First-principles data

| compound | space group | system | observed | functional | volume [Å³ per atom] |
|---|---|---|---|---|---|
| niobium | Cccm, no. 66 | - | Nb (Im-3m): volume 17.98 Å³/atom (diffraction) | r²SCAN | 18.5 |
| Cs3In2I5 | C2/m | - | - | PET-MAD-S 1.6 (machine-learned potential) | 50.9 |
| Mg4ZnSe5 (magnesium zinc selenide) | I4/m, no. 87 | - | - | GGA-PBEsol | 19.9 |
| BaCaIrAgN | Imma, no. 74 | -0.5% isotropic strain within the (001) plane | - | HISS+SOC | 22.5 |
| β-strontium disilicide | - | - | volume 22.63 Å³/atom (diffraction) | r²SCAN | 22.8 |
| Fe2SbTe | P-6m2 | - | - | r²SCAN | 19.4 |
| Mn2Co3Ge (manganese cobalt germanide) | P-3m1, no. 164 | - | - | GGA-PBEsol | 11.2 |
| CaCd2Te3 (calcium cadmium telluride) | Cc, no. 9 | - | - | r2SCAN+rVV10 | 37.5 |